Benchmark for β-CdUO4

### Volume
| source | value | notes |
|---|---|---|
| experiment | 14.09 Å³/atom | diffraction |
| r2SCAN+rVV10 | 14.08 Å³/atom | calculated |
| r2SCANh | 14.12 Å³/atom | calculated |
| DFT-PBEsol | 14.12 Å³/atom | calculated |
| LDA+SOC | 13.63 Å³/atom | calculated |
| SCAN | 14.17 Å³/atom | calculated |
| DFT-HSE06 | 14.2 Å³/atom | calculated |
| CHGNet 0.3.0+D3(BJ) (machine-learned potential) | 14.54 Å³/atom | calculated |
| PET-MAD-S 1.6 (machine-learned potential) | 14.23 Å³/atom | calculated |
| DFT-PBE | 14.74 Å³/atom | calculated |
| DFT-r2SCAN | 14.25 Å³/atom | calculated |
| r2SCAN+D4 | 14.14 Å³/atom | calculated |
| BEEF-vdW | 15 Å³/atom | calculated |